compound	symmetry	system	method	remark	result	experimental value
brownmillerite-type GaMnCa2O5	No. 62	-	r²SCAN+U	-	enthalpy of formation -2.69 eV per atom	-
LaNiRu	Imma	-	r²SCAN	-	lanthanum 5d density of states at the Fermi energy per eV per lanthanum atom 0.34; lanthanum 4f density of states at the Fermi energy per eV per lanthanum atom 0.058; nickel 3d density of states at the Fermi energy per eV per nickel atom 0.64; ruthenium 4d density of states at the Fermi energy per eV per ruthenium atom 0.85	-
trigonal Cu3CsO2	No. 164	at a temperature of 300 K	r²SCAN	-	cubic anharmonic force as a percentage of the harmonic force at classical thermal displacements 23; percentage of the inverse lifetime of heat-carrying phonons due to four-phonon collisions 19; percentage contribution of tunneling to thermal conductivity 11	-
monoclinic Sr3Ba2As4	No. 14	N on the As site (NAs), 4e site at (0.4, 0.53, 0.68), most favorable growth conditions for the defect	r²SCAN+rVV10 with HSE06 band edges	further charges may be stable	formation energy for E_F in the middle of the band gap 1.68 eV	-
NbRu5CoAl5	I-4m2	-	PBEsol+DMFT	-	largest long-lived d-shell local moment in the paramagnetic state 0.169 μB; largest equal-time local magnetic moment of any d shell 1.655 μB; QP mass enhancement 1.187	-
tetragonal Cu2Y3	No. 127	-	r²SCAN	-	λ at the reflectance dip 480 nm; dip reflectance 41 %	-
Co5Ir3	Cmmm	-	r²SCAN	-	C44 157 GPa; C55 150 GPa; C66 147 GPa	-
Rh(111)/LaOBr(001)	-	-	r²SCAN+rVV10 with HSE06 band edges	-	Schottky barrier height for electrons 1.71 eV	-
rhombohedral BiInO3 (bismuth indate)	No. 148	-	GGA-PBEsol	-	static k value 27.1	BiInO3 (Pnma): static permittivity 45 (film, impedance analyser)
monoclinic Ga3NiSc3	No. 12	-	r²SCAN	-	Sc 3d electron count per atom (filled states) 1.7; DOS-weighted average of E − E_F over occupied Sc 3d states -1.60 eV; Ni 3d electron count per atom (filled states) 8.8; DOS-weighted average of E − E_F over occupied Ni 3d states -1.97 eV; Ga 4s electron count per atom (filled states) 1.2; DOS-weighted average of E − E_F over occupied Ga 4s states -6.52 eV	-
trigonal Bi6Po2Te4Se3	No. 164	-	r²SCAN+D4	-	V/N 33.6 A^3/atom	-
monoclinic Mg2Sb2O7	No. 12	-	r²SCAN	-	lowest optical phonon frequency at Γ (imaginary shown as negative) 66.45 cm-1; mean high-frequency relative permittivity 3.209; zero-frequency electronic refractive index (directional average) 1.791	-
stibnite Sb2S3	Pnma	neutral S vacancy, site 4c at 0.05 0.25 0.62, S-rich	r²SCAN+rVV10	-	formation energy E_f 1.72 eV	-
tetragonal IrNiBaGe2	No. 119	-	r²SCAN	-	magnitude of the Ni quadrupole coupling constant 2.90 MHz; highest Ni NQR frequency 1.45 MHz; germanium electric field gradient (V_zz) 3.72 ×10²¹ V/m²; electric field gradient asymmetry η at the germanium nucleus 0.56; magnitude of the Ge quadrupole coupling constant 17.6 MHz; highest Ge NQR frequency 2.86 MHz	-
V12MnGe3	Pmmm	-	r²SCAN	-	V 3d electron count per atom (filled states) 4.0; DOS-weighted average of E − E_F over occupied V 3d states -1.63 eV; Mn 3d electron count per atom (filled states) 5.8; DOS-weighted average of E − E_F over occupied Mn 3d states -2.29 eV; Ge 4s electron count per atom (filled states) 1.3; DOS-weighted average of E − E_F over occupied Ge 4s states -9.74 eV	-
tetragonal AlGa4Pd3La2	No. 115	-	r²SCAN	-	rigidity modulus 27.3 GPa; tensile modulus 75.1 GPa; Poisson's ratio ν 0.38; crystal density 7.58 g/cm^3; modulus of hydrostatic compression 101 GPa; universal anisotropy index (5G_V/G_R + K_V/K_R − 6) 0.77	-
rhombohedral Ac3CeCs3S8	No. 166	-	r²SCAN+rVV10	-	hole effective mass in the ab plane 1.5 m₀; hole mass parallel to the c-axis 2.2 m₀	-
triclinic C15H24N2O4	No. 1	-	r²SCAN+rVV10	-	C11 30.4 GPa; C12 13.2 GPa; C13 8.2 GPa; C22 48.9 GPa; C23 5.7 GPa; C33 19.0 GPa	-
half-Heusler yttrium platinum antimonide	-	O on the Sb site (OSb)	r²SCAN with HSE06 band edges	-	(0/-1) charge transition level above the VBM 0.23 eV; (0/-1) charge transition level below the CBM 0.56 eV	-
GaAsSe4	I-4	-	r²SCAN+rVV10	-	V/N 26.7 A^3/atom	-
ZrP2Se6	R3	-	HSE	-	computed minimum direct band gap 2.32 eV; computed band-gap energy (incl. SOC) 2.22 eV	-
melt-quenched amorphous Ge26Te22Se52 (at.%)	-	-	r²SCAN+rVV10	a learned potential made the glass; this method failed its lab check; its conductivities tend to be low	κ_AF at 600 K 0.127 W/mK	-
trigonal Sn3Pb3S4Se2	No. 156	-	r²SCAN	without LO-TO splitting	highest phonon wavenumber at q = 0 (without LO–TO splitting) 233 cm-1	-
monoclinic SnIr2Sr2	No. 15	-	r²SCAN	-	⟨V_Bader⟩(Sr) 19.2 Å3; ⟨V_Bader⟩(Ir) 29.5 Å3; ⟨V_Bader⟩(Sn) 26.5 Å3	-